First-principles data

Task: estimate the HSE06 hybrid DFT result for LuGaS2 (P63/mmc, No. 194).
Answer: V/N 23.2 Å^3/atom

Q: What does HSE06@PBE give for a sheet of PbSe?
A: The calculated E_gap is 1.82 eV.

Q: What does r2SCAN meta-GGA give for ScRhGe2 (Pbam) (wavelength: 800, thickness: 10)?
A: The fraction of incident solar radiation absorbed by a flat surface is 47 %, the luminous transmittance in daylight (10 nm film) is 24 %, the width of the spectral range with hyperbolic behavior is 0.00 eV and the polarization-dependent reflectance difference (800 nm) is 4 points.

Q: What does r²SCAN+U give for La2CoGaO6 (P21/m, No. 11)?
A: The enthalpy of formation is -2.80 eV atom⁻¹.

Task: estimate the r²SCAN+rVV10 result for Na2TiNiH6 (P4mm, No. 99).
Answer: magnetization M 0.00 μB/atom

Q: What does HSE06 hybrid DFT give for ZnTiN2 (Pna21, No. 33)?
A: The magnetization M is 0.00 μB/atom.

Measurements on unstrained ZnTe (F-43m) find a longitudinal speed of sound of 3.8 km/s (298 K) and a Debye temperature of 220 K (from elastic constants, from measured elastic constants).
Task: estimate the DFT (PBEsol) result for ZnTe ((001) biaxial strain, ε = -2.4%).
Answer: longitudinal wave speed c_L in a polycrystal 3.899 km s⁻¹, transverse elastic wave velocity in the polycrystal 2.019 km s⁻¹ and θ_D from the mean sound velocity 223.5 K

Q: What does r²SCAN+U give for Co3(HPO4)(PO4)(OH)2 (P1)?
A: The D_calc is 3.76 g/cm3.

Task: estimate the r2SCAN meta-GGA result for KCuZn2S3 (P42/mmc).
Answer: magnetization M 0.00 μB/atom

In the lab, TaV2 (Fd-3m) shows a volume of 15.29 Å³/atom (diffraction).
Q: What does r2SCAN meta-GGA give for C15 TaV2 (Fd-3m, No. 227)?
A: The V/N is 15.0 Å^3/atom.

Q: What does DFT (PBEsol) give for GaAlP2 (P-4m2)?
A: The C13 is 63.79 GPa, the C33 is 131.4 GPa, the C44 is 62.86 GPa, the ν (Hill average) is 0.261, the empirically predicted hardness H_V is 7.426 GPa and the longitudinal wave speed c_L in a polycrystal is 6.838 km s⁻¹.

Task: estimate the r2SCAN meta-GGA result for SmThN2Br (P3m1, No. 156) (temperature: 300).
Answer: lattice thermal conductivity along the most conductive direction at room temperature (BTE, r2SCAN) 11.50 W/(m·K), directionally averaged lattice thermal conductivity κ_l at room temperature for a monoisotopic composition (Peierls–Boltzmann equation, r2SCAN) 8.61 W/(m·K), four-phonon scattering fraction for heat-carrying modes at room temperature from the Boltzmann transport equation with r2SCAN 12 % and r2SCAN BTE mean free path Λ_50 at 50% thermal conductivity accumulation at room temperature 38.0 nm